Computed values

| compound | space group | system | expt. | functional | remark | result |
|---|---|---|---|---|---|---|
| fluorite UO₂ | - | - | shear modulus = 83.41 GPa (fluorite, 296 K, Hill average of measured single-crystal constants, ultrasonic pulse), Young's modulus = 221 GPa (isotropic average of measured elastic constants), Poisson's ratio = 0.302 (fluorite, 298 K, sample density 10.37 g/cm3), C11 = 396 GPa (fluorite, single crystal), C12 = 121 GPa (single crystal, 300 K) | PBE | - | polycrystalline shear modulus G 87.5 GPa; isotropic modulus of elasticity E 229 GPa; ν (polycrystalline) 0.309; elastic modulus C11 372 GPa; elastic modulus C12 114 GPa; elastic modulus C13 114 GPa |
| Rb2ZnO2 | P21/c | - | - | r2SCAN | - | occupation n_4p per Rb atom 6.0; occupied Rb 4p band center relative to the valence band maximum -10.66 eV; occupation n_3d per Zn atom 9.9; occupied Zn 3d band center relative to the valence band maximum -4.95 eV; occupation n_2p per O atom 5.4; occupied O 2p band center relative to the valence band maximum -1.42 eV |
| glassy Ta₀.₆₆Zr₀.₂₂Si₀.₁₂O₂.₃₃ | - | - | - | r2SCAN with HSE06's shift | a learned potential made the glass | calculated Tauc gap energy E_T 4.871 eV; index of refraction (n) for 633 nm light 2.033 |
| Ga₄NAs₂Sb | I4̄, tetragonal | - | - | PBEsol | - | bulk modulus B_0 79 GPa |
| MgRh₅Al₆ | Immm, orthorhombic | - | - | r2SCAN | - | G 84.2 GPa; elastic modulus 218 GPa; Poisson's ratio ν 0.29; crystal density 7.06 g/cm3; bulk modulus under hydrostatic loading 177 GPa; universal anisotropic index 0.86 |
| C₁₄H₆Dy₂K₂O₁₈ | P1̄, triclinic | - | - | r2SCAN+rVV10 | - | bulk modulus B_0 37 GPa |
| La3VO5(OH)3 | P21/m | - | - | r2SCAN+U | - | bulk-to-shear modulus ratio 2.29; longitudinal wave speed c_L 5.34 km s⁻¹; transverse elastic wave velocity v_t 2.80 km s⁻¹; v_m 3.14 km s⁻¹; T_Debye 402 K; κ_min 1.1 W/(m·K) |
| Ni₉V₂O₁₂ | C2/m, monoclinic | start: r²SCAN | - | spin-polarised G₀W₀@r2SCAN (with PBEsol+U's spin-orbit coupling added) | - | r2SCAN+G0W0 band gap with SOC 1.70 eV; splitting between majority- and minority-spin CBMs in r²SCAN-based G0W0 with spin-orbit interaction 0.10 eV; spin-orbit-corrected offset of the lowest empty d level above E_C in single-shot GW starting from r2SCAN 0.00 eV |
| SrYGa₄ | I4̄m2, tetragonal | - | - | r2SCAN | - | a 4.265 angstrom; cell parameter along the c axis 15.02 angstrom |
| ZnMnIn₄S₈ | Cm, monoclinic | - | - | r2SCAN+rVV10 | - | upper limit of the phonon spectrum 392 1/cm; frequency of the uppermost LO branch as q → 0 392 1/cm; average phonon wavenumber 196 1/cm; Debye temp. (from avg. phonon frequency) 376 K; max. phononic bandgap width 0 1/cm; phonon zero-point energy E_ZP 36.4 meV atom⁻¹ |
| Sr₅Ge₂P | I4/mcm, tetragonal | - | - | r2SCAN | - | average Bader volume per Sr atom 22.8 Å3; average Bader volume per Ge atom 40.4 Å3; average Bader volume per P atom 48.2 Å3 |
| RbK₂MnBr₆ | P2₁/c, monoclinic | - | - | r2SCAN+U+rVV10 | - | m(Mn) 4.02 μ_B |
| RaZnH₄ | Pnma, orthorhombic | - | - | r2SCAN shifted to the HSE06 gap | - | refractive index at 589 nm for light polarized along a 2.02; index of refraction along b at a wavelength of 589 nm 2.01; RI at 589 nm (along c) 2.00 |
| glassy AlLaOxNy (Al:La = 73:27, O:N = 53:47) | - | - | - | r2SCAN+rVV10 | a learned potential made the glass | Cahill-Pohl minimum thermal conductivity at 300 K 1.1 W/(m·K); high-temperature minimum thermal conductivity (Cahill model) 1.3 W/(m·K); longitudinal sound speed c_L 6.45 km s⁻¹; transverse sound speed c_T 3.44 km s⁻¹ |
| Y3ONS2 | C2/m | at 600 K | - | r2SCAN | - | median group velocity of heat-carrying phonons along the direction of lowest thermal conductivity 2.1 km s⁻¹; τ_median of heat carriers along the axis of smallest κ 10 ps |
| rhombohedral CuAlO₂(011̄2)/cubic InP(110) interface | - | - | - | r2SCAN+rVV10 | - | work of separation W_sep 0.883 J/m^2; shortest interatomic distance across the interface 2.43 angstrom; interface dipole Δ -0.525 eV |
| Cu2HgSnTe4 | I-42m | - | - | r2SCAN+rVV10 | - | root-mean-square displacement of Cu along one axis at 0 K 0.053 angstrom; root-mean-square displacement of Hg along one axis at 0 K 0.044 angstrom; root-mean-square displacement of Sn along one axis at 0 K 0.040 angstrom; root-mean-square displacement of Te along one axis at 0 K 0.040 angstrom |
| NdPO₄ | P2₁/c, monoclinic | - | - | r2SCAN | - | √⟨u_a²⟩ of Nd at 298 K 0.068 angstrom; b-axis RMS displacement of Nd at 298 K 0.065 angstrom; √⟨u_c²⟩ of Nd at 298 K 0.066 angstrom; √⟨u_a²⟩ of P at 298 K 0.061 angstrom; b-axis RMS displacement of P at 298 K 0.063 angstrom; √⟨u_c²⟩ of P at 298 K 0.063 angstrom |
| CuFeS2 | I-42d | - | band gap = 0.53 eV (chalcopyrite, 298 K) | PBE0 | - | calculated electronic band gap 2.30 eV |
| marcasite-type RuTe₂ | - | missing tellurium atom (VTe) | - | r2SCAN with HSE06 band edges | further charges may be stable | E(2−/−) - E_VBM 0.67 eV; E_CBM - E(2−/−) 0.40 eV |
| (001)-oriented wolframite-type FeVO₄ surface | P2/c, monoclinic | 4.8 Å film | - | PBEsol+U | not the ground state | surface ionisation energy 7.64 eV |
| ScCuZn | P-62m | - | - | r2SCAN | - | occupation n_3d per Sc atom 2.0; E_F-referenced center of mass of the occupied Sc 3d partial DOS -1.78 eV; occupation n_3d per Cu atom 9.7; E_F-referenced center of mass of the occupied Cu 3d partial DOS -3.45 eV; occupation n_3d per Zn atom 10; E_F-referenced center of mass of the occupied Zn 3d partial DOS -7.25 eV |
| ordered Sc₀.₂₅Ga₀.₂₅Al₀.₅N | P4̄2m, tetragonal | +0.5% biaxial strain in the (001) plane | - | SCAN+rVV10 | - | strain energy 0.416 meV atom⁻¹; average of the two in-plane principal stresses (tension taken as positive) 1.092 GPa |
| CaAu₃Bi | Cmcm, orthorhombic | - | - | r2SCAN | - | CIE L* 82; CIELAB a* 0.00; b* coordinate in CIELAB colour space 3; C*_ab 3 |
| Cu₂ZnSiSe₄ | I4̄2m, tetragonal | - | - | r2SCAN with spin–orbit coupling | The undoped crystal's own electrons and holes change the coefficient by 10 μV/K or more up to 10¹⁸ per cm³ at 900 K, and the second set's often at heavier doping and lower temperature too. Those values hang on the gap, and on giving electrons and holes the same relaxation time. r2SCAN usually makes a gap too narrow. HSE06 gives these bands a gap of 1.50 eV | n_i at 600 K 1.2e+16 cm^-3; n_i at 900 K 3.3e+17 cm^-3 |
| Ba₂ZnRuO₆ | Fm3̄m, cubic | - | - | r2SCAN | - | V_zz at the Ba nucleus 0.00 ×10²¹ V/m²; V_zz at the Zn nucleus 0.00 ×10²¹ V/m²; V_zz at the Ru nucleus 0.00 ×10²¹ V/m²; V_zz at the O nucleus 7.30 ×10²¹ V/m²; O quadrupolar asymmetry parameter η_Q 0.00; O NQCC (absolute value) 4.52 MHz |
| hexagonal Zr₅Si₃(101̄0)/cubic Co₂MnSi(110) interface | - | - | - | r2SCAN+rVV10 | - | work of separation W_sep 3.83 J/m^2; shortest interatomic distance across the interface 2.35 angstrom; contact potential difference -0.354 eV |
| Y₈CuIn₃ | P6₃mc, hexagonal | - | - | r2SCAN | - | In NQCC (absolute value) 81.8 MHz; highest NQR transition frequency for In 12.9 MHz |
| Rb₅CuBiSb | R3m, rhombohedral | - | - | HSE06 | - | average volume per atom 41.6 Å³ per atom |
| interface between Au(001) and KBr(001) | - | - | - | r2SCAN+rVV10 | this method failed a lab check: a work of adhesion's change between two substrates | work of separation W_sep 0.45 J/m^2; adhesion energy W_ad (capped at twice the metal's surface energy) 0.45 J/m^2; equilibrium contact angle 133 deg |
| Cs₃TlU₂Te₆ | C2/m, monoclinic | - | - | r2SCAN+rVV10 | - | occupation n_5f per U atom 2.9; E_F-referenced center of mass of the occupied U 5f partial DOS -0.75 eV; occupation n_5s per Te atom 1.7; E_F-referenced center of mass of the occupied Te 5s partial DOS -10.52 eV; occupation n_5p per Te atom 4.6; E_F-referenced center of mass of the occupied Te 5p partial DOS -1.97 eV |
| ScWN₃ | Ama2, orthorhombic | - | - | HSE06 | - | calculated electronic band gap 2.16 eV |